HSE06+BSE run on Sr₃Al₃Si₂SbO₁₄ [No. 150], +1.5% equibiaxial strain in (0001) finished: exciton binding energy (lowest direct state) = 1.046 eV, photon energy of the first optically allowed exciton resonance = 4.891 eV, real part of the complex refractive index at 589 nm with excitonic effects = 1.788
HSE06+BSE run on YFI2 [P63/mmc] finished: exciton binding energy (lowest direct state) = 0.490 eV, photon energy of the first optically allowed exciton resonance = 3.106 eV, real part of the complex refractive index at 589 nm with excitonic effects = 2.293
G0W0+BSE run on Rb2BeO2 [I4/mmm] finished: exciton binding energy (lowest direct state) = 0.966 eV, real part of the complex refractive index at 589 nm with excitonic effects = 1.656
HSE06+BSE run on sodium strontium thallium chloride (NaSrTlCl₆) [No. 149] finished: exciton binding energy (lowest direct state) = 1.465 eV, photon energy of the first optically allowed exciton resonance = 2.273 eV
HSE06+BSE run on MgAs2O6 [P-31m] finished: exciton binding energy (lowest direct state) = 0.544 eV, photon energy of the first optically allowed exciton resonance = 5.082 eV, real part of the complex refractive index at 589 nm with excitonic effects = 1.873
HSE06+BSE run on C₃IN [No. 11], pressure: 3 GPa finished: exciton binding energy (lowest direct state) = 1.194 eV, real part of the complex refractive index at 589 nm with excitonic effects = 2.331
G0W0+BSE run on SO₂ [No. 41], pressure: 0.5 GPa finished: exciton binding energy (lowest direct state) = 3.825 eV, photon energy of the first optically allowed exciton resonance = 3.567 eV, real part of the complex refractive index at 589 nm with excitonic effects = 1.555; vs measured: SO2 (Aea2): refractive index 1.48 (film, at 670 nm, 85 K, two-angle laser interferometry)
HSE06+BSE run on AlNbO4 [Cmmm] finished: exciton binding energy (lowest direct state) = 0.557 eV